Computed values

| Formula | Symmetry | Case | Functional | Result | measured |
|---|---|---|---|---|---|
| CsRbCu₂F₈ | I4̄ | - | DFT (r2SCAN) | Cu–F nearest-neighbor distance 1.75 Å; Rb–F nearest-neighbor distance 2.87 Å; Cs–F nearest-neighbor distance 3.03 Å | - |
| Ag₂VO₂(AsO₄) | P1̄ | n-type carriers | r²SCAN with spin–orbit coupling | Seebeck coefficient at 900 K and a carrier concentration of 1e+18 cm⁻³ -776 uV/K; Seebeck coefficient at 900 K and a carrier concentration of 1e+19 cm⁻³ -579 uV/K; Seebeck coefficient at 900 K and a carrier concentration of 1e+20 cm⁻³ -380 uV/K; Seebeck coefficient at 900 K and a carrier concentration of 1e+21 cm⁻³ -178 uV/K | - |
| Au₃Ge₄ | C2/m | - | DFT (r2SCAN) | real permittivity ε′ at 633 nm -17; ε2 at 633 nm 28 | - |
| MnFe(BO3)2 | P-1 | - | r²SCAN+U | average on-site plus induced spin moment μs per Mn 4 μB; average on-site plus induced spin moment μs per Fe 5 μB | - |
| TiSiC₂ | P6₃mc | - | DFT (LDA) | calculated minimum vertical band gap 1.138 eV | - |
| Ag₂PbCdCl₆ | R3̄ | - | r²SCAN+rVV10 | energy above the convex hull 45 meV/atom; energy of cohesion 2.96 eV/atom; ρ 4.76 g cm⁻³; heat of formation with spin-orbit effects included -1.058 eV/atom | - |
| CdO | R3m | - | DFT (r2SCAN) | me* 0.06 mₑ | CdO (Fm-3m): electron mass 0.3 m_e |
| TaTiWMo | F-43m | - | DFT (PBEsol) | lowest q = 0 optical phonon frequency ν_opt (minus sign if imaginary) 161.2 cm^-1; total EPC strength λ 0.687; conduction-electron mean free path at room temperature 4.780 nm | - |
| γ-TeO2 | P212121 | - | DFT (r2SCAN) | ε_inf 4.56; ionic dielectric constant 10.6; n 2.14; Δn 0.114; normal-incidence reflectivity from ε∞ 0.131; electronic polarisability 6.16 Å³ per formula unit | TeO2 (alpha, tetragonal paratellurite, P41212): electronic permittivity 5.38 (single crystal, along c, 300 K, FT-IR reflectance); TeO2 (phase not stated): refractive index 2.26 (at 633 nm, circularly polarised light); TeO2 (tellurite, Pbca): size of the birefringence 0.35 (single crystal, at 671 nm) |
| V4Re | R-3m | - | DFT (r2SCAN) | interband imaginary permittivity ε″ at 0.5 eV 103; interband imaginary permittivity ε″ at 0.75 eV 55; interband imaginary permittivity ε″ at 1 eV 33; interband imaginary permittivity ε″ at 1.25 eV 29; interband imaginary permittivity ε″ at 1.5 eV 29; interband imaginary permittivity ε″ at 2 eV 25 | - |
| Cs₂NaNpCl₆ | I4/m | - | r²SCAN+rVV10 | energy above the convex hull 3 meV/atom; energy of cohesion 3.96 eV/atom; ρ 3.88 g cm⁻³; heat of formation with spin-orbit effects included -2.385 eV/atom | Cs2NaNpCl6 (Fm-3m): formation enthalpy -2217.2 kJ/mol, or -2.298 eV/atom (298.15 K) |
| Hf₄IrGa₃ | Pmm2 | - | DFT (r2SCAN) | formation energy -0.69 eV/atom | - |
| C₁₈H₁₆CoN₆O₂S₂ | P1̄ | - | r²SCAN+rVV10 | O quadrupolar coupling constant CQ (absolute value) 8.98 MHz; highest-frequency O NQR line 2.56 MHz; EFG Vzz (S) 20.4 ×10²¹ V/m²; EFG asymmetry parameter η at the S site 0.06; S quadrupolar coupling constant CQ (absolute value) 34.3 MHz; highest-frequency S NQR line 17.2 MHz | - |
| RbAuSe₂ | Cmcm | - | hybrid DFT (HSE06) | calculated minimum direct band gap 1.81 eV; calculated band gap in the presence of spin-orbit coupling 1.61 eV; calculated SOC-corrected minimum direct gap 1.81 eV | - |
| Ra₂LaMoO₆ | C2/m | - | r²SCAN+U | formation energy -2.94 eV/atom | - |
| AuBi₂Sb | R3̄m | (101̄0) facet, 7.4 Å film | DFT (r2SCAN) | work function 4.24 eV | - |
| RhAuCu₄ | F4̄3m | neutral copper monovacancy, 24-atom cell | DFT (r2SCAN) | density of electronic states g(E) within roughly 0.4 eV on either side of the Fermi level 0.436 states/eV per atom | - |
| Na₂ScInSi₄O₁₂ | C2 | - | hybrid DFT (HSE06) | calculated band-gap energy 6.33 eV | - |
| Fe₄GeO₈ | C2/m | - | r²SCAN+U | energy above the convex hull 58 meV/atom; ρ 4.75 g cm⁻³ | - |
| SrIn₃Ga | I4mm | - | DFT (r2SCAN) | average partial charge on strontium by Bader partitioning 1.41 e; average partial charge on indium by Bader partitioning -0.30 e; average partial charge on gallium by Bader partitioning -0.51 e | - |
| OsSi2 | C2/m | - | HSE06 with spin–orbit coupling | Seebeck coefficient S of the undoped material at room temperature 118 uV/K; Seebeck coefficient S of the undoped material at 600 K 77 uV/K; Seebeck coefficient S of the undoped material at 900 K 61 uV/K | - |
| VIr₃ | I4/mmm | - | hybrid DFT (HSE06) | formation energy -0.48 eV/atom | - |
| B11 TiAu | P4/nmm | +0.8% uniaxial strain along [001] | PET-OMat-S (machine-learned potential) | cell volume per atom 17.2 Å^3/atom | unstrained TiAu (Pm-3m): volume 17.23 Å³/atom (diffraction) |
| Ba₈As₅Br | I4̄ | - | r²SCAN with spin–orbit coupling | r2SCAN band gap with spin-orbit coupling 1.30 eV | - |
| AgCuCdSiSe₄ | I4̄ | (103) facet, Ag-terminated, with Se beneath, from the bulk band edges | hybrid DFT (HSE06) | E_vac − E_CBM 4.37 eV | - |
| GaAl₃Sb₄ | P4̄3m | - | r²SCAN+rVV10 and r²SCAN | Frohlich constant for electrons 0.064; electron polaron binding energy 2.3 meV; e⁻ polaron eff. mass 0.13 mₑ; αh 0.112; Eb (hole polaron) 4.1 meV; effective mass of the hole polaron 0.38 mₑ | - |
| CdHgS₂ | Pmc2₁ | - | DFT (r2SCAN) | lowest q = 0 optical phonon frequency ν_opt (minus sign if imaginary) 22.19 cm^-1; κl,avg (300 K) 1.422 W m⁻¹ K⁻¹; average lattice thermal conductivity of the isotopically pure crystal at room temperature 1.435 W m⁻¹ K⁻¹ | - |
| TiMo₃ | Fm3̄m | - | DFT (r2SCAN) | ρ 8.96 g cm⁻³; energy of cohesion 5.50 eV/atom; DOS(EF) 0.786 per eV per atom | - |
| LiNiPdF₆ | P4₂nm | - | r²SCAN+U | net magnetic moment μ 0.00 μ_B/atom | - |
| Ni₂RhTe₄ | P1̄ | - | DFT (r2SCAN) | EFG Vzz (Ni) -5.83 ×10²¹ V/m²; EFG asymmetry parameter η at the Ni site 0.30; Ni quadrupolar coupling constant CQ (absolute value) 22.8 MHz; highest-frequency Ni NQR line 11.6 MHz; EFG Vzz (Rh) -2.57 ×10²¹ V/m²; EFG asymmetry parameter η at the Rh site 0.26 | - |
| NbRhNi4 | F-43m | - | HISS | density of electronic states g(E) within roughly 0.4 eV on either side of the Fermi level 0.582 states/eV per atom | - |
| CeScSb | I4/mmm | - | r²SCAN+rVV10 | mean Bader basin volume V_Bader of Ce 26.3 Å3; mean Bader basin volume V_Bader of Sc 17.6 Å3; mean Bader basin volume V_Bader of Sb 39.9 Å3 | - |